Calculated properties

| compound | space group | system | functional | remark | result | expt. |
|---|---|---|---|---|---|---|
| monoclinic CaCoLaNbO6 | Pc, no. 7 | - | r2SCAN+U | - | energy above hull 0.0 meV/atom; density 5.71 g/cm³ | - |
| monoclinic C14H10CdO6 | P2/c, no. 13 | - | hybrid DFT (HSE06) | - | calculated layer band gap 4.43 eV | - |
| tetragonal MgO4Se | I-4, no. 82 | - | SevenNet-l3i5+D3(BJ) (machine-learned potential) | - | elastic constant C44 5.19 GPa; Poisson's ratio (Hill average) 0.267; longitudinal speed of sound in a polycrystal 2.679 km/s; transverse speed of sound in a polycrystal 1.511 km/s; elastic Debye temperature 190.0 K | - |
| orthorhombic AgCaCl5Rb2 | Cmc21, no. 36 | - | hybrid DFT (HSE06) | - | calculated least direct gap 4.62 eV; calculated band gap with spin-orbit coupling 4.57 eV | - |
| Ga2Al2N3P | R3m | -0.5% biaxial strain in the (0001) plane | DFT (r2SCAN) | - | volume 12.7 Å³ per atom | - |
| orthorhombic O6TeY2 | P212121, no. 19 | hole carriers | r2SCAN + spin-orbit coupling | The holes are so heavy that they may hop rather than move in bands, which the calculation assumes | Seebeck coefficient at 900 K (doping 1e+18 per cm³) 858 μV/K; Seebeck coefficient at 900 K (doping 1e+19 per cm³) 659 μV/K; Seebeck coefficient at 900 K (doping 1e+20 per cm³) 461 μV/K; Seebeck coefficient at 900 K (doping 1e+21 per cm³) 260 μV/K | - |
| orthorhombic SSeSi | Ima2, no. 46 | hole carriers | HSE06 + spin-orbit coupling | - | highest power factor over relaxation time (300 K) 12 ×10¹⁰ W/(m K² s); highest power factor over relaxation time (600 K) 22 ×10¹⁰ W/(m K² s); highest power factor over relaxation time (900 K) 29 ×10¹⁰ W/(m K² s) | - |
| La4PdIn3 | P4/mmm | - | DFT (r2SCAN) | - | resistivity times mean free path along worst axis 30.2 ×10⁻¹⁶ Ω m² | - |
| monoclinic K3Se3Si | C2/m, no. 12 | - | r2SCAN+rVV10 | - | electron effective mass 0.60 electron masses | - |
| SrGa2As2 | P2/m | Ge on As's site, site 2m at 0.45 0 0.25, in the growth that favours it most | r2SCAN with HSE06 band edges | - | formation energy with Fermi level in mid gap 0.04 eV | - |
| monoclinic MoSnTe4 | Cm, no. 8 | - | DFT (LDA) | - | bulk modulus 45 GPa | - |
| cubic O8W2Zr | P213, no. 198 | - | DFT (r2SCAN) | - | mean on site force constant (Zr) 329 N/m; mean on site force constant (W) 1037 N/m; mean on site force constant (O) 281 N/m | - |
| amorphous Nb36Ti36Ta28 oxide | - | - | r2SCAN+rVV10 | a learned potential made the glass | density 5.131 g/cm³; Young's modulus 81.606 GPa; mean coordination of the cations 5.560; mean bond length 1.944 Å; formation energy -3.030 eV/atom | - |
| hexagonal CuInN2Ti4 | P-6m2, no. 187 | - | DFT (r2SCAN) | - | absorption of a small sphere in water (400 to 700 nm) 14 μm²/μm³; absorption of a small sphere in water (700 to 1350 nm) 5.4 μm²/μm³ | - |
| monoclinic Ba2S4Si | P21/m, no. 11 | electron carriers | r2SCAN + spin-orbit coupling | - | Seebeck coefficient at 900 K (doping 1e+18 per cm³) -715 μV/K; Seebeck coefficient at 900 K (doping 1e+19 per cm³) -516 μV/K; Seebeck coefficient at 900 K (doping 1e+20 per cm³) -320 μV/K; Seebeck coefficient at 900 K (doping 1e+21 per cm³) -135 μV/K | - |
| triclinic C10H12N2O7 | P1, no. 1 | - | r2SCAN+rVV10 | - | energy above hull 173 meV/atom; cohesive energy 4.90 eV/atom; density 1.67 g/cm³ | - |
| tetragonal BHf2Pd2Rh4 | I4/mmm, no. 139 | - | DFT (r2SCAN) | - | colour CIELAB (L*) 78; colour CIELAB (a*) 3; colour CIELAB (b*) -1; colour CIELAB (C*) 3 | - |
| rhombohedral As4La8SSe3 | R-3m, no. 166 | - | r2SCAN+rVV10 | - | volume 28.4 Å³ per atom | - |
| tetragonal Ag2BaSr2 | P4/mbm, no. 127 | - | DFT (r2SCAN) | - | interband ε2 (3 eV) 3.8; interband ε2 (5 eV) 2.6 | - |
| (02-21) rhombohedral Ag6Cl12Mo surface | R-3, no. 148 | - | DFT (r2SCAN) | - | surface energy 0.17 J/m² | - |
| triclinic C15H10N2S | P-1, no. 2 | - | r2SCAN+rVV10 shifted to the HSE06 gap | - | refractive index at 589 nm (at 16° from a) 1.62; refractive index at 589 nm (at 12° from c) 2.09; refractive index at 589 nm (at 12° from b) 2.34 | - |
| lithium/cadmium sulfide (10-10) stack | - | - | DFT (r2SCAN) | - | interface energy -4.27 J/m² | - |
| cubic BC4LiN4 | P-43m, no. 215 | - | r2SCAN+D3(BJ)-ATM | without LO-TO splitting | highest zone-center phonon 2339 cm⁻¹ | - |
| orthorhombic Bi2Se3 | - | - | hybrid DFT (HSE06) | - | calculated band gap 1.53 eV | Bi2Se3 (tetradymite, R-3m): band gap = 0.27 eV (298 K) |
| cubic Cr4MgS8 | F-43m, no. 216 | - | DFT (r2SCAN) | - | permittivity at 633 nm (ε1) 7.1; permittivity at 633 nm (ε2) 3.7 | - |
| tetragonal ordered Ba0.5Ca0.5Te | I41/amd, no. 141 | - | r2SCAN+rVV10 | - | hole mass (in the ab plane) 0.49 m_e; hole mass (along c) 1.0 m_e | - |
| trigonal Al2C4TiV5 | P3m1, no. 156 | - | mBEEF | doubtful: it includes the strain energy of another functional's geometry | formation energy -0.62 eV per atom | - |
| orthorhombic S2SeY2 | Immm, no. 71 | electron carriers | HSE06 + spin-orbit coupling | - | highest power factor over relaxation time (with a coefficient of at least 100 microvolt per K, 300 K) 4.1 ×10¹⁰ W/(m K² s); highest power factor over relaxation time (with a coefficient of at least 100 microvolt per K, 600 K) 15 ×10¹⁰ W/(m K² s) | - |
| monoclinic Ag2Co2GeO6 | C2/m, no. 12 | - | r2SCAN+U | - | mean Bader basin volume (Ag) 18.0 Å³; mean Bader basin volume (Co) 7.1 Å³; mean Bader basin volume (Ge) 6.2 Å³; mean Bader basin volume (O) 11.0 Å³ | - |
| SrCo2Zn3 | P6/mmm | - | DFT (r2SCAN) | - | field gradient Vzz (Sr) 13.4 ×10²¹ V/m²; field gradient's asymmetry (Sr) 0.05; quadrupole coupling size (Sr) 99.1 MHz; highest NQR line (Sr) 16.5 MHz; field gradient Vzz (Co) 1.23 ×10²¹ V/m²; field gradient's asymmetry (Co) 0.30 | - |
| Na2PtO3 | Fddd | - | DFT (r2SCAN) | - | volume 11.1 Å³ per atom | volume = 11.17 Å³/atom (diffraction) |
| tetragonal Cd2Cl7Cs2Tl | I4/mmm, no. 139 | - | r2SCAN+rVV10 | - | field gradient Vzz (Cd) -2.63 ×10²¹ V/m²; field gradient's asymmetry (Cd) 0.00 | - |